Simulation summary

At the PET-OMat-S (machine-learned potential) level, NaBC (P63/mmc) (-1.5% (0001) biaxial strain) shows a mean atomic volume of 9.4 Å³/atom.

At the r2SCAN0 level, Sr6ScAl(BO3)6 (R-3) shows a mean atomic volume of 11.6 Å³/atom.

According to SevenNet-0 (machine-learned potential), Pb5Si2C (P3m1) has a mean atomic volume of 28.0 Å³/atom.

At the r2SCAN+D3(BJ) level, Zr2I2BrCl (P1) shows a mean atomic volume of 29.2 Å³/atom.

At the r²SCAN level, Sc2HfZn8 (C2/m) shows a mean atomic volume of 16.1 Å³/atom.

According to PET-OMAD-S (machine-learned potential), Ga3PAsSb (C2221) has a mean atomic volume of 23.5 Å³/atom.

At the r²SCAN level, TaRuN2 (Pmm2) shows a mean atomic volume of 11.1 Å³/atom.

At the PBEsol level, SrNbNO2 (I4cm) (+1% axial strain in the [110] direction) shows a mean atomic volume of 13.1 Å³/atom.

At the LDA level, TaCu (P4/mmm) shows a mean atomic volume of 14.1 Å³/atom.

According to PBEsol, La2Cu2Tl (Cmmm) has a mean atomic volume of 23.6 Å³/atom.

According to LAK, Ni2CuSn (P63/mmc) has a mean atomic volume of 14.6 Å³/atom. Experimentally, Ni2CuSn (Fm-3m) has a volume of 13.05 Å³/atom (diffraction).

According to r2SCAN+D3(BJ), HgO (C2/c) has a mean atomic volume of 16.2 Å³/atom. In the lab, HgO (Imm2) shows a volume of 16.13 Å³/atom (diffraction).

At the r2SCAN+U level, Fe3ScRh2O9 (P63/mcm) shows a mean atomic volume of 11.0 Å³/atom.

According to r²SCAN, Fe2Co (P-3m1) has a mean atomic volume of 11.5 Å³/atom.

According to PBEsol, Hg2SeTe (I212121) has a mean atomic volume of 31.7 Å³/atom.

According to SevenNet-0 (machine-learned potential), anti-ThCr2Si2-type Er2BiO2 (I4/mmm) has a mean atomic volume of 20.0 Å³/atom.